## Cu3Ga4Se8 (I-4m2)
r2SCAN+rVV10 results
volume per atom: 22.1 Å^3/atom

## ZnNiCoTi (No. 22)
PET-OMat-S (machine-learned potential) results
volume per atom: 12.4 Å^3/atom

## TaTiCrC3 (No. 44)
HISS results
volume per atom: 10.1 Å^3/atom

## PtSc2O2 (No. 139)
WC results
volume per atom: 14.0 Å^3/atom

## CHF2KO4S2 (No. 14)
r2SCAN+rVV10 results
volume per atom: 13.5 Å^3/atom
experiment: volume 14.41 Å³/atom (294 K, diffraction)

## BiTeCl (No. 186)
vdW-DF2 results
volume per atom: 36.9 Å^3/atom

## YO2 (No. 12)
BEEF-vdW results
volume per atom: 13.3 Å^3/atom
experiment: YO2 (P21/c): volume 17.16 Å³/atom (diffraction)

## MgNaP (No. 129)
HSE06 hybrid DFT results
volume per atom: 21.3 Å^3/atom

## LaCaSeS (No. 99)
DFT (PBEsol) results
volume per atom: 25.0 Å^3/atom

## Al3RuCa2 (No. 166)
r2SCAN meta-GGA results
volume per atom: 19.6 Å^3/atom

## Pd5Fe (No. 155)
r2SCAN meta-GGA results
volume per atom: 14.6 Å^3/atom

## Zn2NiBa3 (No. 62)
r2SCAN meta-GGA results
volume per atom: 35.3 Å^3/atom